## CuO in #131
DFT-r2SCAN results
ΔHf: -0.8 eV per atom
lab value: CuO (tenorite, C2/c): formation enthalpy = -37.6 kcal/mol (298 K)

## orthorhombic perovskite FeO₃Sm
revPBE results
ΔHf: -2.2 eV per atom
lab value: formation enthalpy = -1367 kJ/mol (compiled experimental thermochemistry)

## Au₅MgZn in #123
DFT-r2SCAN results
ΔHf: -0.3 eV per atom

## BiO₆Pt₂ in #162
DFT-r2SCAN results
mean Bader basin volume V_Bader of Bi: 16.9 Å3
mean Bader basin volume V_Bader of Pt: 12.3 Å3
mean Bader basin volume V_Bader of O: 12.1 Å3

## CuIn3As2Te2 in P-4m2, Hg substituting for Cu, 1 in 4
PBEsol+D3(BJ) results
remark: doubtful: it includes the strain energy of another functional's geometry
substitutional energy: 0.2 eV

## Ag₆GaZn₂ in #15
DFT-r2SCAN results
Ag 4d partial density of states at the Fermi level per eV per Ag atom: 0.044
Zn 3d partial density of states at the Fermi level per eV per Zn atom: 0.004
Ga 4s partial density of states at the Fermi level per eV per Ga atom: 0.16
Ga 4p partial density of states at the Fermi level per eV per Ga atom: 0.46

## Rb3LiU2Te6 in C2/m
r²SCAN+rVV10 results
magnetic moment at the U site: 2.23 μB

## O₂S in #41
r²SCAN+D3(BJ) results
a-axis length: 5.851 Å
c lattice constant: 5.989 Å
D_calc: 2.101 g/cm3
average nearest-neighbor distance: 1.438 Å
minimum distance from S to any other atom: 1.438 Å
lab value: a = 6.07, b = 5.94, c = 6.14 Å (143 K, diffraction, on the paper's own axes); O2S (phase not stated): density = 1.928 g/cm³ (82 K)

## As₂Cu₄P₂Ti in #164
r²SCAN+rVV10 results
D_calc: 6.16 g/cm3
energy relative to competing phases: -3 meV atom⁻¹
cohesive energy per atom: 4.19 eV per atom
electronic DOS g(EF): 0.24 per eV per atom

## Mg₂Au/SiGe(001) metal-semiconductor junction
r²SCAN with HSE06 band edges results
remark: this method failed its lab check
n-type Schottky barrier height: 0.61 eV
p-type Schottky barrier height: 0.42 eV

## Li₃NbO₄ in #31, for T = 300 K
DFT-r2SCAN results
median free path of the heat carriers: 52 nm
median heat-carrier speed: 3.2 km s⁻¹
median relaxation time of heat-carrying phonons: 16 ps

## C₄H₇LiO₂ in #14
r²SCAN+rVV10 results
H–C nearest-neighbor distance: 1.09 Å
C–O nearest-neighbor distance: 1.26 Å
Li–O nearest-neighbor distance: 1.90 Å

## CuS₂Sc in #156
r²SCAN+rVV10 results
ΔHf: -1.5 eV per atom

## m-O₂Zr, Sr_Zr-C_O
DFT-HSE06 results
remark: C_O–Sr_Zr(+4) is lower with its parts further apart; the host may rearrange around C_O–Sr_Zr(+4); C_O–Sr_Zr(+4) may not be converged
(4+/2+) thermodynamic transition level above the valence band edge: 2.71 eV
(4+/2+) thermodynamic transition level below the conduction band edge: 2.50 eV

## B₅Ba₃O₁₄PZn in #31, for T = 600 K
DFT-r2SCAN results
third-order force as a percentage of the second-order force for classical thermal displacements: 18
percentage contribution of four-phonon processes to the scattering of heat-carrying phonons: 15
off-diagonal contribution to lattice thermal conductivity in percent: 51

## film of orthorhombic Na₂PtO₂(001) on cubic AlP(110)
r²SCAN+rVV10 with HSE06 band edges results
valence-band edge of Na₂PtO₂ above that of AlP: 1.14 eV
conduction-band edge of Na₂PtO₂ above that of AlP: 2.07 eV